GdMn2O5 (Pbam, Z = 4, diffraction) | lab-measured | cell volume 356.6 Å³